formula	space group	case	functional	volume [Å³/atom]	observed
MgZnMn2O6	#146	-	r2SCAN+U	10	-
AgHgI2	#2	-	r2SCAN+rVV10	34	-
LaNi6Al6	Immm	-	r2SCAN	14	-
WO3	Pm-3m	-	PBEsol	14	WO3 (P21/c): volume = 13.24 Å³/atom (diffraction)
CaRh4Si3	#123	-	r2SCAN	16	-
Sc4SnTe3	#139	-	r2SCAN+rVV10	25	-
Mn5Si3	#193	-1% biaxial strain parallel to (0001)	PET-MAD-S 1.6 (machine-learned potential)	11	unstrained Mn5Si3 (P63/mcm): volume = 12.44 Å³/atom (diffraction)
Mg5Ni2Ga12	#65	-	r2SCAN	17	-
CsKMgBr4	P21/m	-	r2SCAN+rVV10	36	-
K2Pt(CO3)2	C2/m	-	r2SCAN	14	-
Hf3Ni2Pd2As4	#6	-	r2SCAN	17	-
Pd3Si4	#12	-	PET-OMat-S (machine-learned potential)	16	-
Cd4OS3	Pmn21	+1.5% uniaxial strain along [100]	SevenNet-l3i5 (machine-learned potential)	24	-
ferroelectric orthorhombic HfO2	-	-	r2SCAN+rVV10	11	HfO2 (P21/c): volume = 11.53 Å³/atom (diffraction)
Bi2ZnTiO6	#99	-	r2SCAN+rVV10	13	-
Sc3C2F	Immm	-	r2SCAN	13	-
LaPd5P	#123	-	r2SCAN	17	-
GaAl3SbAs3	#156	-	r2SCAN	24	-
Ni5Cu3In4	#156	-	PBEsol	14	-
CaLaCrTiO6	#7	-	r2SCAN+U	12	-
KSc2BiO6	#146	under 8 GPa pressure	r2SCAN	13	-
TiPdZn2	#216	-	r2SCAN	14	-
BaYAuSe3	#62	-	r2SCAN+rVV10	27	-
Si3CCl8	#2	-	r2SCAN+rVV10	24	-